Calculated properties

K2SrO2 (P-3m1) by r²SCAN+rVV10 → volume 19.5 Å³/atom
Cs15V(PO4)4Se4 (I-4) by DFT-r2SCAN → volume 26.4 Å³/atom
C13H17NOS (P-1) by r²SCAN+rVV10 → volume 8.9 Å³/atom
Cs2GeF2Cl4 (I4/mmm), under 1 GPa by optB88-vdW → volume 25.4 Å³/atom
ordered CdS0.2Se0.6Te0.2 (R3m), under 2 GPa by WC → volume 27.8 Å³/atom
MnFeF6 (C2/c) by DFT-HSE06 → volume 13.7 Å³/atom
Ba3Rh (Cmcm) by r²SCAN+rVV10 → volume 42.0 Å³/atom
ScRh3Si7 (R-3c) by DFT-r2SCAN → volume 14.6 Å³/atom; vs experimental value: volume = 14.56 Å³/atom (diffraction)
YNbCo2Sb2 (Pmn21) by DFT-r2SCAN → volume 19.1 Å³/atom
Ag3CuF8 (C222) by r²SCAN+U → volume 15.8 Å³/atom
cubic zirconium oxide by r²SCANh → volume 10.9 Å³/atom; vs experimental value: volume = 10.99 Å³/atom (diffraction)
TlSrIn2Br5 (Cmc21) by r²SCAN+rVV10 → volume 37.3 Å³/atom
WMo2TiSe8 (P3m1) by GFN1-xTB (tight binding) (remark: doubtful: it relaxed to a cell whose proportions differ from the given one's by over 8%) → volume 19.5 Å³/atom
LaNi5P2 (Immm) by DFT-r2SCAN → volume 13.5 Å³/atom
CsCrS2 (Immm) by DFT-r2SCAN → volume 31.0 Å³/atom
ordered Sr0.25Ca1.75Ni (P1), +1.5% equibiaxial strain in (100) by DFT-r2SCAN → volume 30.5 Å³/atom